First-principles data

Task: estimate the r²SCAN+U+rVV10 result for KMgMoCl<sub>6</sub> [#163].
Answer: effective density of valence states at 300 K 7.3e+20 per cm³, distance to the next valence band of its spin 0.00 eV and distance to the valence top of the other spin 0.99 eV

Task: estimate the r2SCAN result for Zr<sub>5</sub>Sb<sub>3</sub> [#193] (remark: elastically unstable).
Answer: density 7.55 g/cm³

Task: estimate the r2SCAN result for Al<sub>3</sub>BP<sub>2</sub>As<sub>2</sub> [#25].
Answer: theoretical band gap 0.98 eV

Task: estimate the HSE06 result for Zn5Se4S [R3m].
Answer: theoretical least direct gap 2.50 eV
When ZnS0.2Se0.8 (P63mc) is measured, the band gap is 2.84 eV (nanostructure, UV-vis absorption edge).

Task: estimate the r²SCAN+U result for Li2NpCl6 [P42/mnm].
Answer: magnetic moment 0.00 μB per atom

Q: What does r2SCAN give for Mg<sub>2</sub>Ag<sub>3</sub>Zn [#65]?
A: The elastic constant (C11) is 141 GPa, the elastic constant (C12) is 24.5 GPa, the elastic constant (C13) is 66.8 GPa, the elastic constant (C22) is 135 GPa, the elastic constant (C23) is 74.3 GPa and the elastic constant (C33) is 98.5 GPa.

Q: What does rVV10 give for ReB2-type RuB<sub>2</sub>?
A: The volume is 9.1 Å³ per atom.
In the lab, RuB2 (Pmmn) shows a volume of 8.97 Å³/atom (diffraction).

Task: estimate the LAK result for sphalerite ZnSe.
Answer: isotropic shear modulus 31.6 GPa, isotropic Young's modulus 81.0 GPa, isotropic Poisson's ratio 0.281, elastic constant C11 86.3 GPa, elastic constant C12 49.3 GPa and elastic constant C13 49.3 GPa
When it is measured, the shear modulus is 28.9 GPa (polycrystal, ultrasonic pulse-echo overlap), the Young's modulus is 71 GPa (Kodak Irtran 4), the Poisson's ratio is 0.28 (sphalerite, CVD material), the C11 is 80.96 GPa (cubic, single crystal, 298 K) and the C12 is 48.8 GPa (cubic ZnS structure).

Task: estimate the r²SCAN+U result for Ba<sub>3</sub>FeO<sub>4</sub> [#167].
Answer: gap slope with pressure 3.1 meV/GPa, theoretical gap slope with log volume -0.23 eV, theoretical least direct gap slope with log volume -0.40 eV, log moment slope with log volume 0.10 and hydrostatic bulk modulus 74.7 GPa

Task: estimate the HSE06 result for La6As2SbBiP2 [C2/m].
Answer: volume 31.0 Å³ per atom

Q: What does r²SCAN and HSE06 give for Cu3Ga2(SeO3)6 [P21/c]?
A: The strongest infrared line is 697 cm-1, the strongest infrared line's intensity is 3060 km/mol, the total infrared intensity is 16463 km/mol and the highest polar longitudinal frequency is 854 cm-1.

Task: estimate the rVV10 result for InSbSSe<sub>2</sub> [#156] (+1.5% shear strain between [11-20] and [1-100]).
Answer: lowest optical phonon at the zone centre (negative if imaginary) 32.81 cm⁻¹